Calculated properties

We ran r2SCAN+rVV10 on monoclinic IrSBr [C2/m] and found that its atomic volume is 21.3 Å3/atom.
When (SCl2)(POCl3) [P21/m] is calculated with r²SCAN, the formation energy from the elements is -0.81 eV per atom.
When ThAu2Al2 [P4/nmm] is calculated with linear response in PBEsol, the electron-phonon interaction constant λ is 0.33.
When triclinic SiClF2 [P-1] (gap: HSE06, wavelength: 589, thickness: 500) is calculated with r²SCAN, the calculated Kane energy at the minimum direct band gap is 2.34 eV.
When monoclinic KMo2TcTe3 [Pm] is calculated with r2SCAN+rVV10, the formation energy from the elements is -0.51 eV per atom.
When triclinic Ba2CuNiN2 [P-1] is calculated with r²SCAN, the atomic volume is 20.4 Å3/atom.
We ran r²SCAN on cubic BiN [Fm-3m] and found that its formation energy from the elements is 0.82 eV per atom.
When Ca2Mn3O8 [C2/m] is calculated with a Pourbaix diagram (r2SCAN+rVV10, with tabulated energies of ions and oxides), the maximum fraction of atoms other than O and H dissolved or released as gas at pH 14 between 0.6 and 1.5 V is 100 %, the V(O-containing solid products)/V(parent) at maximum ΔG_pbx over 0.6 to 1.5 V, pH 14 is 0.0 and the maximum Pourbaix decomposition energy at pH 14 from 0.6 to 1.5 V is 0.12 eV per atom.
When tetragonal Cu2MoSe4 [I-42m] is calculated with HSE, the calculated minimum direct band gap is 1.92 eV.
When trigonal InScN2 [P3m1] is calculated with GGA-PBEsol, the calculated electronic band gap is 1.44 eV.
We ran GGA-PBE on β-cristobalite SiO2 [I-42d] (at 8 GPa) and found that its calculated minimum vertical band gap is 6.807 eV. When SiO2 (P42/mnm) at ambient pressure is measured, the optical gap is 8.75 eV (single crystal, 290 K, optical absorption threshold).
We ran r2SCAN+rVV10 on orthorhombic BiF3 [Pnma] and found that its ρ_calc is 8.35 g/cm^3, its E_hull (compound itself excluded from the hull) is -333 meV per atom and its E_coh is 3.97 eV per atom. Measurements on BiF3 (phase not stated) find a density of 7.9 g/cm³ and a cohesive energy of 3.47 eV per atom (heats of formation).